Simulation summary

With r2SCAN+rVV10, we obtain for ErTlS2 (R-3m, rhombohedral) a volume of 25.1 A^3/atom. In experiments on it, the volume is 25.43 Å³/atom (diffraction).
Calculations on VInSbF6 (P3) (+2% biaxial strain in the (0001) plane, other dimensions held) with rVV10 yield a min. optical phonon freq. at Γ (imag. as negative) of 74.87 1/cm.
Calculations on Sn2IrCa (Cmcm, orthorhombic) with r²SCAN yield an E_form of -0.63 eV per atom.
With GGA-PBEsol, we obtain for Nb2HfO7 (Pa-3, cubic) (constrained to the HfV2O7 lattice) (remark: without LO-TO splitting) a maximum zone-center phonon frequency (no LO-TO splitting) of 1002 1/cm.
With r²SCAN, we obtain for Sn4CuPt3Ba2 (P-4m2, tetragonal) (uniaxially strained by +4.5% along [001]) a volume of 24.4 A^3/atom.
With r²SCAN, we obtain for GaCrSe3 (Pnma) a magnetic ordering temperature in the mean-field approximation of 208 K, a Weiss temperature of 184 K, a magnon bandwidth of 60 meV and a minimum spin-wave velocity of 1.6 km/s.
Calculations on NbSeS (P63mc, hexagonal) with r2SCAN+rVV10 yield a hole effective mass m_h* in the (001) plane of 2.8 m_0 and a hole effective mass along c of 5.4 m_0.
With HSE, we obtain for Ba3SeO6 (C2/m) a computed E_g of 4.62 eV.
With r2SCAN+rVV10 with HSE06 band edges, we obtain for InNbO4(110) [P2/c]/In2O3(110) [Ia-3] a valence band step from In2O3 to InNbO4 of -0.14 eV and a conduction band step from In2O3 to InNbO4 of 2.12 eV.
With r²SCAN, we obtain for Sc5AgAu4 (P4/mmm) an imaginary part of the interband dielectric function at 3 eV of 7.5 and an imaginary part of the interband dielectric function at 5 eV of 6.9.
With r²SCAN, we obtain for a (331)-oriented surface of zinc-blende CaS (remark: may be polar) a surface energy σ of 0.81 J m-2.
Calculations on GaInS2 (I4/mcm, tetragonal) with PET-OMAD-S (machine-learned potential) yield a volume of 22.1 A^3/atom.